Computed values

DFT-r2SCAN gives Y2Rh5Al2Sn [P4/mbm] a per-atom electron population of the occupied Sn(5s) states of 1.3, a barycentre of the filled part of the Sn 5s band referenced to the Fermi energy of -8.20 eV, a per-atom electron population of the occupied Sn(5p) states of 2.6 and a barycentre of the filled part of the Sn 5p band referenced to the Fermi energy of -3.49 eV. DFT-r2SCAN predicts that Tb6ThSe8 [Cmcm] (remark: 4f levels left out) has a calculated band gap of 0.00 eV. DFT-r2SCAN predicts that TiPd5In4 [P4/mmm, tetragonal] has a Re εr at 633 nm wavelength of -4.6 and an imaginary part of the dielectric constant at a wavelength of 633 nm of 13. r2SCAN+rVV10 predicts that BiSb2Te4 [R-3m, rhombohedral] has an average QTAIM charge of Bi of 0.62 e, an average QTAIM charge of Sb of 0.49 e and an average QTAIM charge of Te of -0.40 e. r2SCAN+rVV10 gives amorphous SiAlCaOx (Si:Al:Ca = 73:22:5) (remark: a learned potential made the glass) a specific heat capacity in the harmonic approximation at 500 K of 0.971 kJ/(kg K) and a specific heat capacity in the harmonic approximation at 600 K of 1.03 kJ/(kg K). DFT-HSE06 gives Li2HfTeO6 [R3, rhombohedral] a calculated band gap of 5.15 eV. Experimentally, it has a band gap of 3.98 eV (powder). WC gives Zn2Ge [Fm-3m] a lowest zone-center optical phonon frequency (negative if imaginary) of 164.1 1/cm. r2SCAN + SOC gives full-Heusler Ru2CrAl [Fm-3m] a magnetocrystalline anisotropy constant of -0.81 MJ/m³ and a magnetocrystalline anisotropy (MCA) of -0.26 meV per magnetic atom. DFT-r2SCAN predicts that Cu3GeO5 [P2/m, monoclinic] has a largest atomic magnetic moment of 0.61 Bohr magnetons, a spontaneous magnetization of 0.00 T and a FM stabilisation energy against the most favourable competing order of -48 meV per magnetic atom. PBE0 gives La on Zr's site next to W on Hf's site in HfZrO4 [Pc] (an ordered alloy) (remark: some electrons of La_Zr–W_Hf(-4) may be the host's own) a (3−/4−) level relative to the valence band maximum of 5.56 eV. r2SCAN+rVV10 gives antimony-121 Mössbauer spectra of Hg3Cd3Sb2Br6 [P-3m1, trigonal] an antimony isomer shift referenced to InSb of 0.71 mm/s, an e²qQ for Sb of 0.85 mm/s, a principal EFG component Vzz at the Sb site of -1.94 ×10²¹ V/m² and a (Vxx − Vyy)/Vzz at the Sb site of 0.00. r2SCAN+U shifted to the HSE06 gap predicts that FeOsO4 [I41md, tetragonal] has a static refractive index n(0) of 2.97, an ε∞ of 8.80, a refractive index n (λ = 589 nm) of 3.71, a long-wavelength refractive-index anisotropy of 0.109, a birefringence (λ = 589 nm) of 0.357 and a threshold energy for direct absorption of 1 per micrometer of 1.56 eV.